First-principles data

formula  symmetry  system  theory  volume [Å³/atom]  measured
TaTi3C4  Cmmm  -  DFT-r2SCAN  10.4  -
Ag2BeSnS4  I-4  -  DFT-r2SCAN  21.2  -
Sr3Fe2O6  R-3c  -  r²SCAN+U  13.4  -
Cs2GeSe3  C2/m  -  r²SCAN+rVV10  37.0  -
NaMgSb  P4/nmm  +1% [110] uniaxial strain  PET-OMAD-S+D3(BJ) (machine-learned potential)  25.3  unstrained NaMgSb (P4/nmm): volume = 27.57 Å³/atom (diffraction)
Pb2HfGeN4  Cm  -  DFT-PBEsol  16.1  -
WCo  Pmma  -  PET-OMat-S (machine-learned potential)  13.2  -
Rb2PtI2Br4  I4/mmm  -  r²SCAN+rVV10  33.7  -
Ta5Ga2Sb  Fmmm  -  DFT-r2SCAN  17.3  -
In5PAs4  I-4m2  +2.4% (001) biaxial strain  rev-vdW-DF2  29.0  -
Na2Cu(CO3)2·3H2O  P21/c  -  r²SCAN+rVV10  9.8  volume = 10.16 Å³/atom (diffraction)
La4GeBi2  I-42d  -  r²SCAN+rVV10  32.5  -